r2SCAN predicts that TiFe3C [Pm-3m, #221] has a L* of 78, a CIELAB red-green coordinate a* of 0.00, a yellowness (b*) of -2 and a chroma in the CIE L*a*b* colour space of 2.

Stillinger-Weber (force field) predicts that Hg3ZnSTe3 [R3m] (+1.2% biaxial strain in the (11-20) plane) has a wavenumber of the lowest-lying optical phonon at the Brillouin zone centre (negative if imaginary) of 54.30 cm^-1.

HSE06 predicts that ZnO2 [Pa-3, #205] has a calculated band gap E_g of 4.47 eV. In the lab, ZnO2 (Pa-3) shows a band gap of 4.5 eV (nanostructure, optical measurement).

r2SCAN predicts that RbGdP4O12 [P21/c, #14] has a compression modulus of 61 GPa.

r2SCAN predicts that PrRu3B2 [P6/mmm, #191] has a compression modulus of 227 GPa.

HSE06 predicts that YWO4Br [P-1] has a calculated direct band gap of 4.12 eV, a calculated electronic band gap E_g with SOC included of 3.82 eV, a ρ of 5.46 g/cm^3 and a decomposition energy ΔE_d (compound minus competing phases) of 14 meV per atom.

PBE0 predicts that a F–Si defect pair (F_O–Si_La) in hexagonal La2O3 (remark: some electrons of F_O–Si_La(-5) may be the host's own; F_O–Si_La(-5) may not be converged; the host may rearrange around F_O–Si_La(-5)) has an E(5-/0) - E_VBM of 5.18 eV.

r2SCAN+rVV10 predicts that CsGaCl3 [P-1] has a Cs 5p orbital occupancy per atom of 6.0, an occupied Cs 5p band center relative to the valence band maximum of -6.76 eV, a Ga 4s orbital occupancy per atom of 1.0, an occupied Ga 4s band center relative to the valence band maximum of -6.23 eV, a Ga 4p orbital occupancy per atom of 1.6 and a Cl 3p orbital occupancy per atom of 5.5.

HSE03 gives VCo [Pm-3m, #221] a calculated band gap E_g of 0.00 eV.

r2SCAN+rVV10 predicts that Sr3Y3ScTe8 [R-3m] has a d_NN(Sc–Te) of 3.02 Å, a d_NN(Y–Te) of 3.08 Å and a d_NN(Sr–Te) of 3.25 Å.

PBEsol gives Li2BeSnSe4 [I-4] a mean atomic volume of 22.6 Å3/atom.

r2SCAN+rVV10 gives CuGeSe3 [C2/m, #12] an elastic stiffness constant C44 of 19.9 GPa, an elastic stiffness constant C55 of 14.7 GPa, an elastic stiffness constant C66 of 14.9 GPa, an elastic stiffness constant C15 of 0.7 GPa, an elastic stiffness constant C25 of 6.0 GPa and an elastic stiffness constant C35 of 1.6 GPa.

r2SCAN gives Hf4Ni3Al16 [P4/mmm, #123] a calculated electronic band gap E_g with SOC included of 0.00 eV.

HSE06+D3 predicts that AsSBr [P21/m] has a wavenumber of the lowest-lying optical phonon at the Brillouin zone centre (negative if imaginary) of -83.55 cm^-1.

r2SCAN+U gives CsTl2CeCl6 [P21/c] a magnitude of the spin contribution to the cerium magnetic moment in the presence of SOC of 0.98 Bohr magnetons and a spin contribution to the total magnetic moment with SOC of 0.99 μB per formula unit.

r2SCAN+U predicts that CaCrO(AsO4) [C2/c, #15] has a r.m.s. amplitude of vibration of arsenic parallel to the a axis at 298 K of 0.061 Å, a root mean square displacement (RMSD) of As along the crystallographic b axis at 298 K of 0.061 Å, a square root of the c-axis mean-square displacement (MSD) of As at 298 K of 0.065 Å, a r.m.s. amplitude of vibration of oxygen parallel to the a axis at 298 K of 0.082 Å, a root mean square displacement (RMSD) of O along the crystallographic b axis at 298 K of 0.084 Å and a square root of the c-axis mean-square displacement (MSD) of O at 298 K of 0.088 Å.

r2SCAN predicts that HgGeF6 [R-3, #148] has a V_zz(Ge) of -0.35 ×10²¹ V/m², a germanium electric field gradient (EFG) asymmetry parameter of 0.00, a magnitude of the Ge quadrupole coupling constant of 1.66 MHz, a highest Ge NQR frequency of 0.277 MHz, a V_zz(F) of 15.0 ×10²¹ V/m² and a fluorine electric field gradient (EFG) asymmetry parameter of 0.31.

r2SCAN gives CoPSe [Pmn21, #31] a mean atomic volume of 14.9 Å3/atom.

r2SCAN predicts that WN2 [Fd-3m] (+2.4% biaxial strain in the (001) plane) (remark: without LO-TO splitting) has a maximum zone-center phonon frequency (no LO-TO splitting) of 1226 cm^-1.

HSE06 + SOC gives Al0.1875Ga0.8125N/Al0.0625Ga0.9375N on ZnO(0001) a ΔE_c (Al0.0625Ga0.9375N relative to Al0.1875Ga0.8125N) of -0.131 eV, a calculated band gap of Al0.1875Ga0.8125N of 3.342 eV and a calculated band gap of Al0.0625Ga0.9375N of 3.141 eV.

r2SCAN gives Ca4MgAl2Si3O14 [P1, #1] a calculated direct band gap of 5.32 eV.

r2SCAN+rVV10 shifted to the HSE06 gap gives SrIn2S4 [Fddd] a refractive index n (λ → ∞) of 2.29, an electronic part of the relative permittivity (ε_el) of 5.24, a RI at 589 nm of 2.40, a long-wavelength Δn of 0.167, a birefringence at 589 nm of 0.198 and a V-number of 15.

r2SCAN gives Rh3AgIn4 [R-3m] a real part ε_1 of the complex permittivity for 633 nm light of -2.7 and an optical dielectric constant (imaginary part, 633 nm) of 10.

HSE06 gives YMnTeO6 [C2/c, #15] an electronic part of the relative permittivity (ε_el) of 3.86, a real part of the refractive index of 1.96, a linear birefringence of 0.217, a normal-incidence reflectance below the band gap of 0.106 and an electronic polarizability of 13.1 Å³ per formula unit.

r2SCAN gives Pd2ZrGa [Pmmn, #59] a ρ × λ (worst axis) of 17.8 ×10⁻¹⁶ Ω m².

r2SCAN+rVV10 gives Y5Sb2P [Pnma, #62] a heat of formation of -1.23 eV/atom.

Boltzmann equation in r2SCAN predicts that MAX-phase Ti2GaC (temperature: 300) (remark: without scattering by electrons; metallic, and in good metals electrons carry most of the heat; the lattice part leaves out scattering by electrons, so may be too high) has an average κ_L at 300 K (BTE, r2SCAN) of 15.98 W/(m K), a lowest principal lattice thermal conductivity at 300 K from the phonon Boltzmann equation with r2SCAN force constants of 13.02 W/(m K) and a lattice thermal conductivity anisotropy ratio κ_max/κ_min at 300 K (BTE, r2SCAN) of 1.34.

r2SCAN+U gives Eu2VO4 [C2/m, #12] a DOS at the Fermi level of 1.09 per eV per atom.

r2SCAN+rVV10 with HSE06 band edges predicts that P42/mnm TaO2(100) on P-3m1 MgI2(0001), fit 2 (remark: this method failed a lab check: a barrier's change between two metals on one substrate) has an n-SBH of 2.30 eV and a p-SBH of 1.84 eV.

r2SCAN predicts that Rh3Zn2Ge2 [R-3m, #166] has a real part ε_1 of the complex permittivity for 633 nm light of -2.4 and an optical dielectric constant (imaginary part, 633 nm) of 20.

DD-RSH-CAM gives a P antisite on the Ga site (P_Ga) in chalcopyrite Ga2AsP an E(2-/-) - E_VBM of 2.03 eV and an E_CBM - E(2-/-) of 0.10 eV.

a learned potential predicts that amorphous Si66La22Al12 oxynitride with 36% N has a mass density of 3.716 g/cm^3, a number density of 75.063 atoms/nm³ and a mean coordination of the cations of 4.729.